Simulation summary

Compound	Space group	Method	Remark	Bulk elastic modulus [GPa]	observed
Na2Ga2GeS6	Fdd2	r2SCAN+rVV10	-	31	-
MgMn4Se2Te3	I-4m2	SevenNet-0 (machine-learned potential)	-	43	-
Bi2Ti3(PO4)6	R3	r2SCAN	-	60	-
NaC6	P6/mmm	r2SCAN	-	128	-
NaLaLi2Cl6	R3	PBEsol	-	21	-
AlAsO4	I41md	r2SCAN	-	233	AlAsO4 (low-quartz type, P3121): bulk modulus = 36 GPa (single crystal, single-crystal X-ray diffraction in diamond-anvil cell)
CsRhSe2	P-3m1	SevenNet-0 (machine-learned potential)	-	50	-
TiRh2Co	C2/m	r2SCAN	doubtful	218	-